Rh2Mg9Ca3 [Immm, #71] was studied in r2SCAN, where its unscreened plasma energy of free electrons equals 4.08 eV, its least unscreened plasma energy over polarisations equals 3.78 eV, its lowest plasmon equals 10.70 eV, its plasmonic quality −ε1/ε2 at 633 nm equals 1.1, its sunlight absorbed by an opaque piece equals 26 % and its daylight through a 10 nm film equals 38 %.
Within HSEsol, chalcopyrite CdSnAs2 [I-42d] is found to have a theoretical band gap of 0.2 eV. In the lab, it shows a band gap of 0.26 eV.